Benchmark for pyrite FeS2 (Pa-3)

Heat capacity at 300 K. Calculations give 62.04 J/(K mol FeS2) with PET-OMAD-S (machine-learned potential) and 60.78 J/(K mol FeS2) with DFT (PBEsol). Measurements give 62.17 J/(mol K) (heat capacity, 298 K), 62.2 J/(mol K) (heat capacity, pyrite, 298.15 K) and 62.12 J/(mol K) (heat capacity, pyrite).

Lattice constant a. Calculations give 5.403 Å with r2SCAN meta-GGA, 5.424 Å with PBE0, 5.328 Å with DFT (PBEsol), 5.384 Å with optB86b-vdW, 5.422 Å with HSE06 hybrid DFT, 5.284 Å with DFT-LDA, 5.62 Å with vdW-DF2, 5.375 Å with r2SCAN+D3, 5.439 Å with BEEF-vdW, 5.415 Å with r2SCANh, 5.43 Å with r2SCAN-L, 5.404 Å with DFT (PBE), 5.463 Å with r2SCAN0 and 5.354 Å with vdW-DF-cx. In the lab it is 5.42 Å (C2 (pyrite type), diffraction).

Young's modulus. Calculations give 330 GPa with optB86b-vdW, 317 GPa with MS2, 328 GPa with rev-vdW-DF2, 332 GPa with vdW-DF3-opt2, 356.6 GPa with DFT (PBEsol), 331.4 GPa with r2SCAN meta-GGA, 345 GPa with vdW-DF-cx, 317.6 GPa with DFT (PBE), 309 GPa with HSE06 hybrid DFT, 361 GPa with AM05, 342 GPa with r2SCAN+rVV10, 381 GPa with DFT-LDA, 310 GPa with PBE0 and 345 GPa with PBE+D3. In the lab it is 286.8 GPa (pyrite, 298 K, average value).

Electronic dielectric constant. Calculations give 19.4 with revPBE+D3, 10.2 with HSEsol, 20.5 with DFT (PBEsol), 9.58 with HSE06 hybrid DFT, 20.4 with revPBE, 15.2 with r2SCAN with independent particles and r2SCAN's gap, on the r2SCAN structure, 19.9 with PBE+D3, 15.1 with r2SCAN meta-GGA, 11.8 with r2SCAN with independent particles and HSE06's gap, on the r2SCAN structure, 9.1 with PBE+U, 9.38 with PBE0, 20.4 with DFT (PBE), 15.1 with r2SCAN+D3 and 20.4 with RPBE. Measurements give 19.8 (298 K) and 21.32 (infrared reflectivity oscillator fit).

Entropy at 300 K. Calculations give 52.65 J/(K mol FeS2) with PET-OMAD-S (machine-learned potential) and 49.77 J/(K mol FeS2) with DFT (PBEsol). Experiment gives 52.93 J/(mol K) (standard entropy, 298 K), 52.9 J/(mol K) (standard entropy, pyrite, 298 K) and 52.89 J/(mol K) (standard entropy, 298.15 K, evaluated compilation).

Pressure slope of the gap. Calculations give -13 meV/GPa with r2SCAN meta-GGA. In the lab it is -11.3 meV/GPa (pyrite, linear decrease up to 28 GPa).